Simulation summary

Formula; Space group; Case; experiment; Theory; Volume [Å³ per atom]
Nb2LaKO6; I-42m; -; -; LAK; 13.4
Zn12Ag5Sr2; R-3m; -; -; r2SCAN; 17.7
Y2Li2SiS6; Cc; -; -; PBEsol; 21.3
Pt8CuCo; Cmmm; -; -; EAM (force field); 14.2
ZnCu14As; Amm2; -; -; r2SCAN; 11.9
CoMnSb; P6_3/mmc; non-spin-polarized; -; r2SCAN; 13.4
GaAlSTeSe; P1; -; -; PBEsol+D3; 25.0
Ni3BaAs3; Pm-3n; -; -; r2SCAN; 19.6
SnPd4Te5; C2/m; -; -; r2SCAN+rVV10; 24.9
Ga6Y; P4/nbm; -; volume = 19.07 Å³/atom (diffraction); r2SCAN; 18.9
rock-salt CaS; Fm-3m; -; volume = 23.03 Å³/atom (diffraction); B3LYP; 23.8
Ta2MoSi2; P4/mbm; -; -; r2SCAN; 15.2